β-lithium orthovanadate, -0.75% (001) biaxial strain by GLLB-SC → computed smallest direct gap 6.104 eV; vs expt.: unstrained Li3VO4 (Pmn21): optical gap 3.87 eV (single crystal, UV-visible transmission edge)
In3Ga2P2As3 in R3m by hybrid DFT (HSE06) → computed smallest direct gap 0.653 eV
PdSi2Ti(010) surface in Pmc21, 4.8 Å thick layer by DFT-PBEsol → computed smallest direct gap 0.206 eV
half-Heusler NiSiTi, +2.4% [001] uniaxial strain by hybrid DFT (HSE06) → computed smallest direct gap 1.680 eV
rhombohedral CuO2Sc, +3% (10-10) biaxial strain by DFT (LDA) → computed smallest direct gap 2.116 eV; vs expt.: unstrained CuO2Sc (3-layer polytype, R-3m): optical gap 3.88 eV (powder, UV-vis absorption spectra)
indium antimonide-I(110) surface, 4.6 Å thick layer by DFT (r2SCAN) → computed smallest direct gap 1.605 eV; vs expt.: bulk InSb (cubic, F-43m): band gap 0.18 eV (300 K)
BN in F-43m, +3% biaxial strain in the (001) plane, other dimensions held by HSE06@PBE → computed smallest direct gap 10.00 eV; vs expt.: BN (hexagonal (layered), P63/mmc): smallest direct gap 6.42 eV (film, 300 K, photocurrent excitation spectroscopy)
CaF2 (calcium fluoride) in Fm-3m, +1.5% (001) biaxial strain by PBE0@PBE → computed smallest direct gap 10.35 eV; vs expt.: unstrained CaF2 (Fm-3m): smallest direct gap 12.1 eV (far-UV reflectance)
HfO8Sn3 in P2/m, +2.4% (001) biaxial strain by PBE0@PBE → computed smallest direct gap 3.861 eV
LiBr (lithium bromide) in P63/mmc by DFT-PBE → computed smallest direct gap 4.910 eV; vs expt.: LiBr (NaCl structure, Fm-3m): band gap 7.6 eV
rutile tin dioxide, +1% [001] uniaxial strain by WC → computed smallest direct gap 0.774 eV; vs expt.: SnO2 (P42/mnm): band gap 3.5 eV (n-type electrode)
Bi2SnTe4, two-dimensional (2D) nanosheet by HSE03 → computed smallest direct gap 1.083 eV